When Pr<sub>2</sub>HfTe<sub>4</sub>F<sub>2</sub> (space group Pnnm) is calculated with a learned potential, on a structure that the potential relaxed and DFT didn't, the volume by a learned potential, on a structure that it relaxed and DFT didn't is 25.60 Å³ per atom, the formation energy by a learned potential, on a structure that it relaxed and DFT didn't is -2.172 eV per atom and the energy above rivals by a learned potential, on a structure that it relaxed and DFT didn't is 100 meV per atom.

We ran r2SCAN shifted to the HSE06 gap on Li2TlCuCl4 (space group Cmcm) and found that its onset of direct absorption at 1 per μm is 3.63 eV, its calculated onset above band gap is 0.64 eV, its onset of direct absorption at 10 per μm is 4.20 eV, its direct absorption at 589 nm is 0.00 per μm and its efficiency of an ideal solar cell 0.5 μm thick by direct absorption is 0.6 %.

When KNi<sub>2</sub>Ga<sub>9</sub>(21-31) (space group P6/mmm) (without spin polarization) is calculated with r²SCAN, the surface energy is 0.76 J/m2.

When BaAg<sub>2</sub>BiF<sub>8</sub> (space group Pmn2<sub>1</sub>) is calculated with r²SCAN, the mean Bader charge (Ag) is 1.05 e, the mean Bader charge (Ba) is 1.73 e, the mean Bader charge (Bi) is 2.27 e and the mean Bader charge (F) is -0.76 e.

When ordered Ba<sub>0.5</sub>Ca<sub>0.5</sub>RhO<sub>4</sub> (space group C2) is calculated with PBEsol, the formation energy is -1.36 eV/atom.

We ran r²SCAN on TaVRhIr (space group I-4m2) and found that its colour CIELAB (L*) is 80, its colour CIELAB (a*) is 0.00, its colour CIELAB (b*) is -3 and its colour CIELAB (C*) is 3.

When the (101) surface of Ba2IrO5 (space group Pnma) (ending in 2 O over Ba, from the bulk band edges) is calculated with r²SCAN, the surface electron affinity is 3.54 eV.

When Sc<sub>7</sub>P<sub>3</sub> (space group P6<sub>3</sub>mc) is calculated with r²SCAN, the electrons per atom (filled shells, Sc 3d) is 1.9, the band centre from the Fermi level (filled shells, Sc 3d) is -1.64 eV, the electrons per atom (filled shells, P 3p) is 4.1 and the band centre from the Fermi level (filled shells, P 3p) is -3.83 eV.

When MnNi<sub>2</sub>O<sub>6</sub> (space group P-31m) is calculated with PBEsol, the magnetic moment is 0.33 μB/atom.

When Ba(O2)3 (space group C2/c) is calculated with r²SCAN (remark: without LO-TO splitting), the highest zone-center phonon is 1388 cm-1.

When ZnGeO3 (space group C2/c) is calculated with r²SCAN, the electron density of states mass is 0.30 m_e, the effective density of conduction states at 300 K is 4.1e+18 per cm³, the distance to the next conduction band is 2.88 eV, the hole mass is 2.6 m_e, the hole density of states mass is 3.9 m_e and the effective density of valence states at 300 K is 1.9e+20 per cm³.

When holes in RbKS (space group Pnma) is calculated with HSE06 + spin-orbit coupling, the Seebeck coefficient at 900 K (doping 1e+18 per cm³) is 865 μV/K, the Seebeck coefficient at 900 K (doping 1e+19 per cm³) is 667 μV/K, the Seebeck coefficient at 900 K (doping 1e+20 per cm³) is 469 μV/K and the Seebeck coefficient at 900 K (doping 1e+21 per cm³) is 275 μV/K.

We ran MACE-MPA-0 (machine-learned potential) on antifluorite Rb<sub>2</sub>S (space group Fm-3m) and found that its volume is 39.9 Å³/atom. In the lab, it shows a volume of 37.31 Å³/atom (diffraction).

When ScLu<sub>2</sub>TaO<sub>7</sub> (space group Cmcm) is calculated with HSE06, the volume is 12.4 Å³/atom.

We ran MACE-MPA-0 (machine-learned potential) on chalcopyrite CuBSe<sub>2</sub> and found that its shear modulus (Hill average) is 36.38 GPa, its Young's modulus (Hill average) is 96.03 GPa, its elastic constant C11 is 129.4 GPa, its elastic constant C12 is 71.65 GPa, its elastic constant C13 is 71.74 GPa and its elastic constant C33 is 112.4 GPa.

When Mg4HgO5 (space group I4/m) is calculated with HSE06, the calculated band gap is 2.12 eV.

We ran r²SCAN on BaNd<sub>2</sub>PtO<sub>5</sub> (space group P4/mbm) and found that its highest mode slope is 6.2 cm-1/GPa, its highest mode Gruneisen parameter is 1.18, its least Gruneisen parameter of modes from 50 cm-1 is 0.46 and its bulk modulus is 136 GPa.

We ran r2SCAN+D3(BJ) on Bi4S4Br2ICl (space group Fmm2) and found that its volume is 31.5 Å³/atom.

When MgHg<sub>2</sub>Zn<sub>3</sub>S<sub>6</sub> (space group P3m1) (under 0.5 GPa) is calculated with PBEsol, the lowest optical phonon at the zone centre (negative if imaginary) is 20.69 cm⁻¹.

When ScW<sub>2</sub>Al<sub>4</sub> (space group I4/mmm) is calculated with r²SCAN, the volume is 16.5 Å³/atom.

We ran PBEsol+DMFT on NaNiO6I (space group P312) and found that its largest lasting moment of a d shell in the paramagnet is 0.024 μB and its largest instantaneous moment of a d shell is 1.173 μB.

When ZnScCrO<sub>4</sub> (space group Imma) is calculated with r2SCAN+U, the mean Bader charge (Zn) is 1.34 e, the mean Bader charge (Sc) is 2.07 e, the mean Bader charge (Cr) is 1.84 e and the mean Bader charge (O) is -1.31 e.

We ran r2SCAN+rVV10 on GeSbSe glass (atomic ratio Ge:Sb:Se = 28:39:33) (remark: a learned potential made the glass) and found that its density is 5.426 g/cm³, its Young's modulus is 33.008 GPa, its mean coordination is 3.077, its mean bond length is 2.645 Å and its formation energy is -0.018 eV/atom.

When a neutral N<sub>i</sub> center in ScCu<sub>4</sub>Al (space group F-43m) (24-atom simulation cell) is calculated with r²SCAN, the largest shift of a host atom is 0.394 Å.